First-principles data

r²SCAN+rVV10 gives NiGe2Se4 [#10] (remark: without LO-TO splitting) a top optical phonon of 321 cm-1.
MACE-MPA-0 (machine-learned potential) gives ordered Mg0.2Cd0.8S0.2Te0.8 [#8] (remark: without LO-TO splitting) a top optical phonon of 247 cm-1.
r²SCAN+rVV10 predicts that PbBi2Po2S2 [#166] (remark: without LO-TO splitting) has a top optical phonon of 229 cm-1.
PET-OMAD-S (machine-learned potential) gives hexagonal diamond Si (remark: without LO-TO splitting) a top optical phonon of 500 cm-1. In experiments on Si (P63/mmc), the highest zone-centre phonon is 516 cm⁻¹ (4-layer polytype, powder, Raman at room temperature).